Calculated properties

TaNiIrZn (I-4m2) by DFT-r2SCAN -> calculated band gap with SOC 0.00 eV
Pnma PtSi(101) on P-4m2 InGaP2(112) [zincblende (110)] by r2SCAN+rVV10 -> smallest cross-interface atomic separation 2.27 Å, interface dipole potential step ΔV 0.32 eV
Hf2Te3 (R-3) by r2SCAN+rVV10 -> modulus of rigidity (G) 40.3 GPa, Young's modulus E 99.4 GPa, Poisson's ratio 0.23, ρ_calc 8.91 g/cm3, bulk modulus of elasticity 61.8 GPa, elastic anisotropy (universal index) 0.52
Sc3Si5/BeTe(110) interface by r2SCAN with HSE06 band edges (remark: this method failed a lab check: a barrier's change between two contacts on one III–V crystal; this method failed a lab check: a barrier's change between two nitrides or other such compounds on Si or Ge) -> barrier height ΦBn 1.30 eV, barrier height ΦBp 1.10 eV
Sc5In (Cm) by DFT-r2SCAN -> largest sphere-integrated spin magnetic moment 0.43 μ_B
Be3Al2Si6O18 (P6/mcc) by rVV10 -> calculated band gap Eg 4.96 eV; vs experimental value: band gap = 8.9 eV (single crystal, 300 K, estimate from VUV reflection and luminescence excitation spectra)
CoAl3O6 (R3) by r2SCAN+U -> electronic contribution to the dielectric constant 4.02, ionic dielectric constant ε_ion 5.59, optical index n 2.01, optical anisotropy Δn 0.007, reflectivity below the band gap 0.112, electronic polarizability αe 10.2 Å³ per formula unit
Chevrel-phase TmMo6S8 by DFT-r2SCAN -> real part ε1 of the complex permittivity for 633 nm light 23, imaginary part of the dielectric constant at a wavelength of 633 nm 13
TiTa2Nb5 (I4/mmm) by DFT-r2SCAN -> shortest Ta–Nb distance 2.84 Å, smallest niobium–niobium separation d_min 2.86 Å, shortest Ti–Nb distance 2.86 Å
Tm2Au2In (P4/mbm) by DFT-r2SCAN -> interband imaginary permittivity ε″ at 0.5 eV 57, interband imaginary permittivity ε″ at 0.75 eV 53, interband imaginary permittivity ε″ at 1 eV 43, interband imaginary permittivity ε″ at 1.25 eV 31, interband imaginary permittivity ε″ at 1.5 eV 22, interband imaginary permittivity ε″ at 2 eV 16
Y2RhPt3Ge4 (P-4m2) by DFT-r2SCAN -> modulus of rigidity (G) 41.6 GPa, Young's modulus E 114 GPa, Poisson's ratio 0.37, ρ_calc 10.6 g/cm3, bulk modulus of elasticity 149 GPa, elastic anisotropy (universal index) 0.77
Pt9InGa2 (P4/mmm) by DFT-r2SCAN -> electric field gradient (EFG) Vzz at indium nuclei 1.74 ×10²¹ V/m², EFG asymmetry (In) 0.00, unsigned quadrupole coupling constant (QCC) of In 32.6 MHz, highest-frequency In NQR line 5.43 MHz, electric field gradient (EFG) Vzz at gallium nuclei -0.43 ×10²¹ V/m², EFG asymmetry (Ga) 0.00
Y5Mg4Al(1 0 1) (P4/mmm), top layer YMg, then YMg and YAl by DFT-r2SCAN -> perpendicular relaxation of the outermost magnesium atoms away from the slab's central plane 0.17 Å, perpendicular relaxation of the outermost yttrium atoms away from the slab's central plane -0.30 Å
CaSiN2 (I-42d) by DFT-r2SCAN (remark: signs depend on the cell's orientation) -> d14 coefficient 4.1 pC/N, d36 coefficient 51.0 pC/N
CaIn2O4 (calcium indate) (Fd-3m), fluorine dopant on an oxygen site (F_O), growth conditions most conducive to defect formation by r2SCAN with HSE06 band edges -> defect formation energy at mid-gap -0.30 eV
MgGa2SnAs4(1 0 3) (I-42m) by r2SCAN+rVV10 -> E_surf 0.82 J m⁻²